Simulation summary

Calculations on the 121Sb Mössbauer spectrum of CoSn6Sb (space group C2/m) with r2SCAN yield a Sb Mössbauer isomer shift with respect to InSb of -1.00 mm/s, a quadrupole coupling eQV_zz at the Sb site of -4.10 mm/s, an electric field gradient V_zz at Sb of 9.36 ×10²¹ V/m² and an asymmetry parameter η of the Sb EFG tensor of 0.70.

Calculations on BeZnSe2 (space group P3m1) (at 600 K) with r2SCAN yield a phonon frequency at which cumulative κ_lat reaches 50% of the total of 57 cm⁻¹ and a phonon frequency at which cumulative κ_lat reaches 90% of the total of 131 cm⁻¹.

With r2SCAN, we obtain for SnNi9Cr2 (space group P4/mmm) a density of states at the Fermi level of 0.97 per eV per atom.

With PET-OMat-S (machine-learned potential), we obtain for LiMgHgBi (space group F-43m) a polycrystalline longitudinal sound velocity of 2.699 km s⁻¹, an aggregate shear-wave velocity V_S of 1.277 km s⁻¹ and an elastic Debye temperature θ_D of 149.9 K.

With r2SCAN, we obtain for CuGaCl4 (space group P-42c) (remark: signs depend on the cell's orientation) an ionic Pockels tensor component r41^ion of -3.42 pm/V and an ionic Pockels tensor component r63^ion of -1.87 pm/V.

With r2SCAN, we obtain for CuNa4RbO2Se (space group P4/mmm) a lowest zone-center optical phonon frequency (negative if imaginary) of 60.90 cm⁻¹, a relative permittivity ε_r (electronic contribution, averaged over directions) of 3.388 and a static refractive index n(0) averaged over directions of 1.841.

Calculations on a fluorine atom occupying a selenium lattice site (FSe) in Si2Se3S (space group Cm) (site 2a at 0.12 0 0.35, in the growth that favours it most) with r2SCAN+rVV10 with HSE06 band edges yield a formation energy for E_F in the middle of the band gap of 1.71 eV.

Calculations on CrHfGe (space group P-62m) with r2SCAN yield a crystal density of 10.24 g/cm^3, a decomposition energy (negative if stable) of 40 meV per atom, an E_coh of 5.06 eV per atom and a density of states at the Fermi energy of 0.45 per eV per atom.

Calculations on manaksite (MnNaKSi4O10) with r2SCAN+U yield an elastic constant C45 of -2.4 GPa, an elastic constant C46 of 0.7 GPa and an elastic constant C56 of 2.6 GPa.

With PBEsol, we obtain for ZnTiZr2 (space group P4/mmm) (remark: without LO-TO splitting) a highest optical phonon frequency at Γ of 234 cm⁻¹.

With r2SCAN, we obtain for zinc rhodium oxide (ZnRh2O4) (space group Fd-3m) (at 600 K) a κ_lat of 22 W/m-K, an isotopically pure lattice thermal conductivity of 22 W/m-K, a lattice thermal conductivity of a polycrystal with 100 nm grains of 12 W/m-K, a phonon thermal diffusivity of 6.3 mm²/s, a volumetric heat capacity at constant volume of 3.46 MJ/(m³ K) and a heat-capacity-weighted anharmonic linewidth-to-frequency ratio in percent of 0.89.

With HSE06, we obtain for wurtzite manganese telluride a calculated E_g^dir of 3.10 eV, a calculated band gap including spin-orbit coupling of 2.81 eV, a crystal density of 4.66 g/cm^3 and a decomposition energy (negative if stable) of -195 meV per atom. Experiment gives MnTe (P63mc) a smallest direct gap of 2.7 eV (film, UV-Vis absorption) and a band gap of 2.5 eV (film, 100 nm, Tauc plot from transmittance and reflectance). Experiment gives MnTe (hexagonal, P63/mmc) a density of 6 g/cm³ (298 K).

With HSE06, we obtain for CsTl2BiF6 (space group R3) a crystal density of 6.048 g/cm^3, an average nearest-neighbor distance of 2.423 Å, a lattice parameter along the a axis of 6.984 Å and an average Tl-site bond length (6 nearest neighbors) of 2.833 Å.

Calculations on Sn3Zr (space group Cmcm) with r2SCAN yield an unscreened free-carrier plasma energy ħω_p of 3.61 eV, a minimum unscreened ħω_p over polarizations of 2.30 eV, a lowest plasmon excitation energy of 14.85 eV, a negative of the ratio of the real to the imaginary part of the permittivity at 633 nm of 0.01, a solar absorptance α_s (opaque) of 36 % and a visible light transmittance of a 10 nm film of 14 %.

With r2SCAN, we obtain for AgPtSrBa (space group Amm2) a wavelength of the dip in reflectivity of 540 nm and a reflectance at the dip minimum of 39 %.

With HSE06, we obtain for HfAuF6 (space group I4/mmm) a calculated E_g^dir of 2.53 eV and a calculated band gap including spin-orbit coupling of 2.16 eV.

With r2SCAN, we obtain for Al2CuBa (space group Cmcm) a relative increase in electrical resistivity with temperature at room temperature of 0.36 % per K, a resistivity ρ at T = 77 K of 4.5 μΩ·cm, a ρ_wire (8 nm, 300 K, best of three axes) of 36 μΩ·cm, a current-weighted carrier mean free path ℓ (300 K) of 7.2 nm, a τ_Drude (300 K) of 10 fs and an electronic heat conductivity λ_e at room temperature by the Wiedemann–Franz–Lorenz law of 27 W/m-K.

With r2SCAN, we obtain for InAuAgCa (space group F-43m) a nearest-neighbour bond length d(Ag–In) of 3.02 Å, a nearest-neighbour bond length d(Ca–Ag) of 3.02 Å and a nearest-neighbour bond length d(Ca–Au) of 3.02 Å.

With r2SCAN+rVV10 shifted to the HSE06 gap, we obtain for CsCaTbCl6 (space group P312) an ordinary index n_o at 589 nm (E ⊥ c) of 1.63 and a refractive index for 589 nm light polarised parallel to the c-axis of 1.62.

Calculations on GaV4C3 (space group P63/mmc) with r2SCAN yield a phonon energy at 50% accumulation of the 77 K electrical resistivity of 23 meV.

Calculations on AgRe2O8 (space group P-1) with HSE06 yield a calculated band-gap energy of 2.09 eV.

With r2SCAN, we obtain for the interface between Mo3Si and Cd2SeTe(001) an interfacial energy σ of 1.63 J/m^2.

With r2SCAN with HSE06 band edges, we obtain for a silicon atom occupying an arsenic lattice site (SiAs) in monoclinic cobalt diarsenide (site 4e at 0.16 0.13 0.83) a (0/−) charge transition level above the VBM of 0.01 eV and a (0/−) charge transition level below the CBM of 0.27 eV.

With r2SCAN+rVV10, we obtain for Sn2VHfO8 (space group Immm) a calculated band-gap energy of 0.70 eV.